{"compound": "AgCuF₃", "space_group": "P-1, #2", "method": "r2SCAN", "electron effective mass [m0]": 7.10}
{"compound": "Br₄Cl₂Rb₂W", "space_group": "C2/m, #12", "method": "r²SCAN+U+rVV10", "average Bader volume per Rb atom [Å3]": 28.1, "average Bader volume per W atom [Å3]": 13.8, "average Bader volume per Br atom [Å3]": 36.1, "average Bader volume per Cl atom [Å3]": 30.1}
{"compound": "C₂Hf₄SSn", "space_group": "P-6m2, #187", "method": "r2SCAN", "second-order elastic constant C11 [GPa]": 289, "second-order elastic constant C12 [GPa]": 77.6, "second-order elastic constant C13 [GPa]": 103, "second-order elastic constant C33 [GPa]": 301, "second-order elastic constant C44 [GPa]": 120}
{"compound": "Bi₃CeSe₈Tl₃", "space_group": "R-3m, #166", "method": "r²SCAN+rVV10", "average Bader volume per Tl atom [Å3]": 31.0, "average Bader volume per Ce atom [Å3]": 19.7, "average Bader volume per Bi atom [Å3]": 23.9, "average Bader volume per Se atom [Å3]": 34.2}
{"compound": "Hf₃Ir₂Zn₃", "space_group": "P-62m, #189", "method": "r2SCAN", "shortest Hf–Ir distance [Å]": 2.69, "nearest-neighbour Zn–Zn distance [Å]": 2.73}
{"compound": "CdPd–HfO₂ interface", "method": "r2SCAN", "remark": "a learned potential made the glass; this method failed a lab check: effective work function on HfO₂", "metal gate effective work function [eV]": 4.03}
{"compound": "Ba₂C₆CaN₆O₆", "space_group": "R-3, #148", "system": "n-type carriers", "method": "r²SCAN with spin–orbit coupling", "S at carrier concentration 1e+18 cm⁻³ and T = 600 K [μV/K]": -802, "S at carrier concentration 1e+19 cm⁻³ and T = 600 K [μV/K]": -604, "S at carrier concentration 1e+20 cm⁻³ and T = 600 K [μV/K]": -405, "S at carrier concentration 1e+21 cm⁻³ and T = 600 K [μV/K]": -208}
{"compound": "LiI", "space_group": "Fm-3m", "method": "rVV10", "formation energy [eV per atom]": -1.24, "lab value": "formation enthalpy -270.08 kJ/mol, or -1.3996 eV/atom (single crystal, 298.15 K, solution calorimetry)"}
{"compound": "B₁₂HfOs₃Zr₈", "space_group": "Pmmm, #47", "method": "r2SCAN", "V/N [Å³/atom]": 12.1}
{"compound": "Co₄CuTa", "space_group": "F-43m, #216", "method": "r2SCAN", "Ta spin moment magnitude (with SOC) [Bohr magnetons]": 0.45, "Co spin moment magnitude (with SOC) [Bohr magnetons]": 1.65, "net spin moment with SOC [μB per formula unit]": 5.51}
{"compound": "Sr₅Tl₃", "space_group": "I4/mcm, #140", "method": "r2SCAN", "bandgap calculated with spin–orbit coupling (SOC) [eV]": 0.00}
{"compound": "Ag₂AsBa₂P", "space_group": "P-6m2, #187", "method": "PET-MAD-S 1.6 (machine-learned potential)", "lowest q = 0 optical phonon frequency ν_opt (minus sign if imaginary) [cm^-1]": 69.07}
{"compound": "KTaO₃–LaY₀.₇₅Al₀.₂₅O₃ heterointerface on PrScO₃(001)", "method": "a dielectric-dependent hybrid with spin–orbit coupling", "remark": "this method failed a lab check: barrier for electrons", "conduction band offset of LaY0.75Al0.25O3 with respect to KTaO3 [eV]": 2.867}
{"compound": "AlNaSe₂", "space_group": "I-42d, #122", "system": "+0.8% axial strain in the [110] direction", "method": "HSE06", "a-axis length [Å]": 6.587, "unit-cell parameter c [Å]": 9.751, "crystal density [g/cm3]": 3.264, "average nearest-neighbor distance ⟨dNN⟩ [Å]": 2.519, "smallest first-neighbour distance of sodium [Å]": 2.903, "maximum first-shell Na–neighbour separation r_max [Å]": 2.908}
{"compound": "Al₂MgNi₃", "space_group": "P4/mmm, #123", "method": "r2SCAN", "remark": "metallic, and in good metals electrons carry most of the heat", "Pugh's ductility index (B/G)": 1.99, "longitudinal wave speed cL [km s⁻¹]": 6.31, "transverse acoustic velocity [km s⁻¹]": 3.46, "average sound speed v_avg [km s⁻¹]": 3.86, "Debye temperature (ΘD) [K]": 496, "minimum lattice thermal conductivity κ_min [W/m-K]": 1.4}
{"compound": "InNb₃", "space_group": "P4/mmm, #123", "method": "PBEsol", "V/N [Å³/atom]": 18.4, "lab value": "InNb3 (Pm-3n): volume 18.64 Å³/atom (diffraction)"}
{"compound": "YZrNi2P2", "space_group": "P63/mmc", "method": "r2SCAN", "shortest Ni–P distance [Å]": 2.23, "shortest Zr–Ni distance [Å]": 2.71, "shortest Y–P distance [Å]": 2.90}
{"compound": "Cl₆CsNpRb₂", "space_group": "P2₁/c, #14", "method": "r²SCAN+U", "width of the fully spin-polarized energy window below the VBM [eV]": 2.36, "width of the fully spin-polarized energy window above the CBM [eV]": 0.60}
{"compound": "V4C3", "space_group": "Cmmm", "method": "r2SCAN", "crystal density [g/cm3]": 5.77, "formation energy with respect to competing phases [meV per atom]": 64, "E_coh [eV per atom]": 6.51, "density of states at the Fermi level [per eV per atom]": 0.61}
{"compound": "BrRe₃Te₄", "space_group": "P-1, #2", "method": "r²SCAN+rVV10", "n(Br 4p) per atom summed over filled states": 5.4, "VBM-referenced center of mass of the occupied Br 4p partial DOS [eV]": -2.67}
{"compound": "T′-La2CuO4", "space_group": "I4/mmm", "system": "+3% biaxial strain in the (110) plane", "method": "OFR2", "density of electronic states g(E) within roughly 0.2 eV on either side of the Fermi level [states/eV per atom]": 0.116}
{"compound": "awaruite (FeNi₃)", "system": "double counting: fixed, bands: r2scan, kelvin: 600", "method": "r²SCAN+DMFT at 600 K with a fixed double counting, paramagnetic, with an assumed rate for phonons", "electrical resistivity at 600 K from dynamical mean-field theory [μΩ·cm]": 95}
{"compound": "Rh₂Te", "space_group": "Pnma, #62", "method": "r2SCAN", "volume-normalized absorption cross section of a small nanosphere in water (400–700 nm) [μm²/μm³]": 12, "volume-normalized absorption cross section of a small nanosphere in water (700–1350 nm) [μm²/μm³]": 4.3}
{"compound": "TaNi14Cu", "space_group": "P4/mmm", "method": "r2SCAN", "V/N [Å³/atom]": 11.0}